Within r2SCAN, against HSE06's band edges, a scandium-on-zirconium substitution (Sc_Zr) in O6 Ti1 Zr2 (P4_2/mnm, No. 136) is found to have a defect's deepest level, from the nearer band edge of 0.50 eV and a dopant acceptor level above the valence-band top of 0.50 eV.

CB electrons in Ge3 O8 Sn1 (Immm, No. 71) was studied in HSE06 + SOC, where its Seebeck coefficient at 900 K (doping 1e+18 per cm³) equals -463 μV/K, its Seebeck coefficient at 900 K (doping 1e+19 per cm³) equals -269 μV/K and its Seebeck coefficient at 900 K (doping 1e+20 per cm³) equals -104 μV/K.

cubic inverse perovskite Ca3GeO (at 4 GPa) was studied in mBJ, where its calculated smallest direct gap equals 0.272 eV. When Ca3GeO (Imma) is measured, the optical gap is 0.8 eV (from a Tauc plot for a direct gap, at room temperature, by diffuse reflectance, on a pressed powder).

Within PBEsol, Bi1 In1 (P2_1/m, No. 11) (2 + 2 superlattice) (remark: doubtful) is found to have a density of states within about 0.4 eV of the Fermi level of 0.348 states/eV per atom.

CB electrons in MoAlB MAB phase was studied in HSE06 + SOC, where its Seebeck coefficient at 900 K (doping 1e+18 per cm³) equals -18 μV/K, its Seebeck coefficient at 900 K (doping 1e+19 per cm³) equals -18 μV/K, its Seebeck coefficient at 900 K (doping 1e+20 per cm³) equals -18 μV/K and its Seebeck coefficient at 900 K (doping 1e+21 per cm³) equals -19 μV/K.

LiZnAsO4·H2O (Pna21) was studied in r2SCAN, where its vibrational free energy (50 K) equals 120 meV/atom, its vibrational free energy (100 K) equals 119 meV/atom, its vibrational free energy (200 K) equals 109 meV/atom, its vibrational free energy (298 K) equals 94 meV/atom, its vibrational free energy (600 K) equals 14 meV/atom and its vibrational free energy (1000 K) equals -140 meV/atom.

Within r2SCAN, Ag1 Cu4 Ni1 (Amm2, No. 38) is found to have a density of states within about 0.4 eV of the Fermi level of 0.420 states/eV per atom.

Rh3 Sb4 Sr2 (Fmmm, No. 69) was studied in r2SCAN (remark: metallic, and in good metals electrons carry most of the heat), where its bulk over shear modulus equals 1.57, its longitudinal sound speed equals 3.45 km/s, its transverse sound speed equals 2.02 km/s, its mean sound speed equals 2.24 km/s, its Debye temperature equals 231 K and its minimum lattice thermal conductivity equals 0.50 W/(m K).

Within r2SCAN with HSE06 band edges, ZrVSi on ZnO(10-10) (remark: this method failed its lab check) is found to have an electron barrier of 0.03 eV and a hole barrier of 2.47 eV.

Within r2SCAN, Sr2ErReO6 (Fm-3m) is found to have a states at the Fermi level per eV per atom of its element (Sr 4d) of 0.070, a states at the Fermi level per eV per atom of its element (Er 5d) of 0.040, a states at the Fermi level per eV per atom of its element (Re 5d) of 1.90 and a states at the Fermi level per eV per atom of its element (O 2p) of 0.19.

Within PET-OMat-S (machine-learned potential), Ga1 Pd8 (I4/mmm, No. 139) is found to have a lowest optical phonon at the zone centre (negative if imaginary) of 100.3 cm⁻¹.

rhombohedral Al4C3 (R-3m) was studied in r2SCAN, where its mean Bader basin volume (Al) equals 4.4 Å³ and its mean Bader basin volume (C) equals 20.9 Å³.

Au4 Bi2 Ga1 Sb1 (P2/m, No. 10) was studied in r2SCAN, where its plasma frequency equals 7.11 eV, its rms Fermi velocity equals 10.8 ×10⁵ m/s, its resistivity times mean free path equals 11.1 ×10⁻¹⁶ Ω m², its lowest plasma frequency equals 6.47 eV, its highest plasma frequency equals 7.82 eV and its resistivity times mean free path along best axis equals 9.72 ×10⁻¹⁶ Ω m².

R-3m AgScO2(0001) on I-42d CuGaSe2(101) was studied in r2SCAN+rVV10 with HSE06 band edges, where its valence offset (film less substrate) equals -0.408 eV and its conduction offset (film less substrate) equals 1.75 eV.

Au2 Mg3 Zn7 (R-3m, No. 166) was studied in r2SCAN, where its volume equals 16.4 Å³ per atom.

O6 Pa1 Tl1 W1 (Imma, No. 74) was studied in HSE06, where its calculated band gap equals 3.42 eV.

Within r2SCAN, Ba2 In3 Pt4 Zn1 (P-4m2, No. 115) is found to have a nearest neighbours (Pt–In) of 2.69 Å, a nearest neighbours (Pt–Zn) of 2.69 Å and a nearest neighbours (Ba–Pt) of 3.50 Å.

CuGeSiAs3 (Cm) was studied in HSE06, where its volume equals 21.4 Å³ per atom.

the As2 Ga2 In1 Sb1(100) surface (I-4m2, No. 119) (10.5 Å film) was studied in LDA, where its surface electron affinity equals 4.29 eV.

Within r2SCAN with HSE06 band edges, Ho on Ca's site in Sr6CaZr(BO3)6 (R-3) (in the growth that favours it most) (remark: further charges may be stable) is found to have a formation energy with Fermi level at valence band top (charge +1) of -3.79 eV and a formation energy with Fermi level at valence band top (charge 0) of 0.78 eV.

A nitrogen-on-tellurium substitution (N_Te) in Cu2 Si1 Te3 (Cc, No. 9) (site 4a at 0.38 0.08 0.13, in the growth that favours it most) was studied in r2SCAN+rVV10 with HSE06 band edges, where its formation energy with Fermi level in mid gap equals 2.72 eV.

Bi1 Ca1 Se4 Y1 (P2/m, No. 10) was studied in r2SCAN+rVV10, where its mean on site force constant (Ca) equals 70 N/m, its mean on site force constant (Y) equals 111 N/m, its mean on site force constant (Bi) equals 103 N/m and its mean on site force constant (Se) equals 85 N/m.

Within PBEsol + SOC, La1 Pt1 (Cmcm, No. 63) is found to have a superconducting temperature at other mu star (0.10) of 0.41 K and a superconducting temperature at other mu star (0.16) of 0.00 K.

τ-MnAl (P4/mmm, No. 123) (-2.4% biaxial strain in the (110) plane, other dimensions held) was studied in PBEsol+DMFT, where its largest lasting moment of a d shell in the paramagnet equals 2.331 μB and its largest instantaneous moment of a d shell equals 2.806 μB.